First-principles data

Pnnm PtO2(010) on R-3c LaAlO3(10-14); r2SCAN+rVV10 with HSE06 band edges; valence-band edge of the film above that of the substrate: 1.36 eV; conduction-band edge of the film above that of the substrate: -1.77 eV
ordered AgTe<sub>0.5</sub>S<sub>1.5</sub> (Cc, No. 9), N<sub>S</sub>, 4a site at x = 0.23, y = 0.23, z = 0.1, growth conditions giving the lowest defect formation energy; r2SCAN with HSE06 band edges (remark: further charges may be stable); formation energy in the +2 charge state with the Fermi level at the valence band maximum: 3.03 eV; formation energy in the +1 charge state with the Fermi level at the valence band maximum: 3.42 eV; formation energy in the 0 charge state with the Fermi level at the valence band maximum: 4.00 eV; formation energy in the -1 charge state with the Fermi level at the valence band maximum: 4.53 eV
1T-zirconium(IV) sulfide (P-3m1, No. 164), Nd<sub>Zr</sub>; HSE (remark: 4f levels left out); trap level E<sub>t</sub> − E<sub>v</sub> (3+/-): 0.52 eV; trap depth E<sub>c</sub> − E<sub>t</sub> (3+/-): 1.16 eV
BaBF<sub>5</sub> (Pmn2<sub>1</sub>, No. 31); HSE06+BSE; exciton binding energy (lowest direct state): 2.076 eV; energy of the lowest optically active exciton: 7.886 eV; refractive index n at 589 nm with electron-hole interaction: 1.514
C10H2F4O2S (P-1); r2SCAN+D4; V/N: 11.6 Å3/atom; vs experimental value: volume 11.88 Å³/atom (120 K, diffraction)
calcium indium sulfide (Cccm, No. 66), Ni<sub>In</sub>, under the most favorable growth conditions for the defect; r2SCAN with HSE06 band edges; formation energy in the +3 charge state with the Fermi level at the valence band maximum: 1.29 eV; formation energy in the +2 charge state with the Fermi level at the valence band maximum: 1.12 eV; formation energy in the +1 charge state with the Fermi level at the valence band maximum: 0.95 eV; formation energy in the 0 charge state with the Fermi level at the valence band maximum: 1.29 eV; formation energy in the -1 charge state with the Fermi level at the valence band maximum: 2.38 eV; formation energy in the -2 charge state with the Fermi level at the valence band maximum: 5.33 eV
scandium sesquisulfide (Fddd, No. 70), +0.8% uniaxial strain parallel to [001]; LAK; calculated VBM–CBM gap: 1.65 eV; vs experimental value: unstrained Sc2S3 (Fddd): band gap 2.53 eV (powder, diffuse reflection spectroscopy)
LuMnSi (Pnma); r²SCAN; avg. Im ε<sub>inter</sub> for λ from 800 to 2500 nm: 28
ordered Cd<sub>0.5</sub>Zn<sub>0.5</sub>GeBi<sub>2</sub> (I-4, No. 82); PBEsol+D3(BJ); average DOS within approximately ±0.2 eV of the Fermi level: 0.132 states/eV per atom
Ba<sub>2</sub>SrCo<sub>2</sub>O<sub>6</sub> (R-3m, No. 166); r2SCAN+U; d<sub>NN</sub>(Co–O): 1.76 angstrom; d<sub>NN</sub>(Sr–O): 2.46 angstrom; d<sub>NN</sub>(Ba–O): 2.71 angstrom
La<sub>2</sub>ZnSnS<sub>5</sub> (Cmc2<sub>1</sub>, No. 36), valence-band holes; HSE06 with spin–orbit coupling; Seebeck coefficient α for a doping density of 1e+18/cm³ at 300 K: 525 μV/K; Seebeck coefficient α for a doping density of 1e+19/cm³ at 300 K: 330 μV/K; Seebeck coefficient α for a doping density of 1e+20/cm³ at 300 K: 155 μV/K; Seebeck coefficient α for a doping density of 1e+21/cm³ at 300 K: 54 μV/K
K<sub>2</sub>CaCdAs<sub>2</sub> (P-4m2, No. 115); r2SCAN+rVV10; magnitude of C<sub>Q</sub>(As): 131 MHz; highest pure quadrupole resonance frequency of arsenic: 71.1 MHz
LiY<sub>4</sub>Ru<sub>3</sub> (P4/mmm, No. 123); r²SCAN; reflectance dip wavelength: 400 nm; R<sub>min</sub> at the reflectivity dip: 38 %
MoSeTe/Mo<sub>0.5</sub>W<sub>0.5</sub>Se<sub>2</sub> heterobilayer; r2SCAN+rVV10; binding energy E<sub>b</sub>: 17.50 meV Å⁻²; interlayer spacing: 3.739 angstrom; interface dipole barrier: -0.083 eV
Ba2PdSe (Cmcm); r2SCAN+rVV10; g(E<sub>F</sub>): 0.096 per eV per atom
Cu3Ga3Te4Se2 (C2); r2SCAN+rVV10; formation energy: -0.38 eV per atom
a-Al-Ta-O (cation ratio Al:Ta = 65:35); r2SCAN+rVV10 (remark: a learned potential made the glass); minimum thermal conductivity at 300 K (Cahill-Pohl model): 1.0 W m⁻¹ K⁻¹; Cahill minimum lattice thermal conductivity κ<sub>min</sub> at high temperature: 1.2 W m⁻¹ K⁻¹; longitudinal sound velocity v<sub>l</sub>: 5.46 km/s; transverse sound speed c<sub>T</sub>: 3.00 km/s
(H<sub>3</sub>O)<sub>2</sub>KAlF<sub>6</sub> (Pa-3, No. 205), at 300 kelvin; r²SCAN; median mean free path (MFP) of heat-conducting phonons: 16 nm; median v<sub>g</sub> of heat-carrying phonons: 2.4 km/s; median τ<sub>ph</sub> (heat carriers): 5.4 ps
ScZr2Sn2 (P4/mbm); r²SCAN; interband ε<sub>2</sub> at 3 eV: 12; interband ε<sub>2</sub> at 5 eV: 9.3
barium magnesium fluoride (Cmc2<sub>1</sub>, No. 36), S<sub>F</sub>, 4a site at x = 0, y = 0.08, z = 0.55, growth conditions giving the lowest defect formation energy; r2SCAN with HSE06 band edges (remark: further charges may be stable); formation energy in the +2 charge state with the Fermi level at the valence band maximum: -3.39 eV; formation energy in the 0 charge state with the Fermi level at the valence band maximum: 2.51 eV; formation energy in the -1 charge state with the Fermi level at the valence band maximum: 7.05 eV
Y<sub>2</sub>Ni<sub>3</sub>CuAl<sub>4</sub> (P-4m2, No. 115); r²SCAN; formation energy: -0.54 eV per atom
MoS<sub>2</sub>/MoSTe heterobilayer; r2SCAN+rVV10 with HSE06 band edges (remark: this method failed a lab check: barrier for holes); valence-band edge of the bottom layer above that of the top layer: 1.39 eV
Ta4ZnGa (P4/mcc); r²SCAN; elastic modulus c<sub>11</sub>: 332 GPa; elastic modulus c<sub>12</sub>: 149 GPa; elastic modulus c<sub>13</sub>: 122 GPa; elastic modulus c<sub>33</sub>: 371 GPa; elastic modulus c<sub>44</sub>: 155 GPa; elastic modulus c<sub>66</sub>: 127 GPa
PtSc<sub>6</sub>O<sub>12</sub> (R-3, No. 148); r²SCAN; d<sub>NN</sub>(Pt–O): 1.95 angstrom; d<sub>NN</sub>(Sc–O): 2.04 angstrom